SrPd4B (Pnma) by r²SCAN -> share of sunlight that a flat surface absorbs 41 %, plasmonic quality −ε1/ε2 at 633 nm 0.34, reflectance at 633 nm 57 %, transmittance of daylight through a film 10 nm thick 30 %, contrast of the reflectance between polarisations at 633 nm 8 points, ratio of the second-greatest to the greatest of the three principal plasma energies 0.71
SrAl2 (Imma) by r²SCAN -> volume 25.1 Å³ per atom
RbNa2Nb3O9 (P6mm) by r2SCAN+rVV10 -> formation energy -2.71 eV per atom
Br6 O2 Rb8 (I4/mmm), start: HSE06 by G0W0@HSE06 -> least direct gap by G0W0 from HSE06 4.73 eV, excess of the least direct gap over the band gap by G0W0 from HSE06 0.03 eV
Cd1 Te4 Zn3 (Cm), at 12 GPa by LDA -> calculated smallest direct gap 1.056 eV
Br1 O1 Y1 (P4/nmm) by optB86b-vdW -> net magnetic moment 0.00 μB per atom
Cs1 H2 In1 (Cmcm), no spin by r²SCAN -> volume 26.6 Å³ per atom
CsCl-type RuAl by r²SCAN (remark: without LO-TO splitting) -> highest zone-center phonon frequency 323 cm⁻¹
Sc3RuC4 (Immm) by GGA-PBE -> volume 11.6 Å³ per atom [measured: volume = 11.51 Å³/atom (293 K, diffraction)]
antifluorite Li2Te, at 4.5 GPa by GGA-PBEsol -> Poisson's ratio (Hill average) 0.292, longitudinal speed of sound in a polycrystal 4.256 km/s, transverse speed of sound in a polycrystal 2.309 km/s, elastic Debye temperature 284.2 K
Pt2 Rh1 Si1 (P4/mmm), no spin by r²SCAN -> shear modulus 112 GPa, Young's modulus 294 GPa
Ge1 Si1 (P-3m1) by GFN1-xTB (tight binding) -> volume 23.0 Å³ per atom
Br1 O3 Rb1 (R3m) by WC -> calculated smallest direct gap 3.600 eV
Co2 Ge2 La1 (I4/mmm) by r²SCAN -> formation energy -0.54 eV per atom
Np1 Os2 Si2 (I4/mmm) by r²SCAN -> density 13.23 g/cm³, energy above competing phases -107 meV/atom, cohesive energy 6.69 eV/atom, states at Fermi level 0.48 per eV per atom
Cd2 Sb2 Sr1 (P-3m1) by r2SCAN+rVV10 -> volume 30.2 Å³ per atom [measured: volume = 30.04 Å³/atom (diffraction)]
ScAgS2 (P3m1) by SevenNet-0 (machine-learned potential) -> lowest optical phonon at the zone centre (negative if imaginary) 42.00 cm⁻¹
L12 ScAl3 (Pm-3m) by optB88-vdW -> volume 17.6 Å³ per atom
Si:B ([B] = 10^19.8 cm⁻³) grown at 900 °C by VASP (PBEsol) (remark: in holes, at the solubility limit) -> log10 of the doping limit per cm³ 19.70
Be4 Pd1 Zn1 (P6_3mc) by r²SCAN -> net magnetic moment 0.00 μB per atom
NaCl-type ScP by PBEsol+SOC -> density of states within about 0.2 eV of the Fermi level 0.129 states/eV per atom
Ba1 In2 P1 (P4/nmm), wavelength: 633, thickness: 10 by r²SCAN -> yellowness b* 8, chroma C* 8, share of sunlight that a flat surface absorbs 52 %, transmittance of daylight through a film 10 nm thick 41 %, width of the hyperbolic range of photon energy 0.15 eV, contrast of the reflectance between polarisations at 633 nm 1 points
rhombohedral Al4C3 (R-3m), +0.8% uniaxial strain along [0001] by GGA-PBEsol -> volume 11.5 Å³ per atom [measured: unstrained Al4C3 (R-3m): volume = 11.42 Å³/atom (diffraction)]
Mo1 Nb1 W2 (P2/m) by r²SCAN -> density of states within about 0.2 eV of the Fermi level 0.390 states/eV per atom, mean Fermi velocity 7.842 10⁵ m/s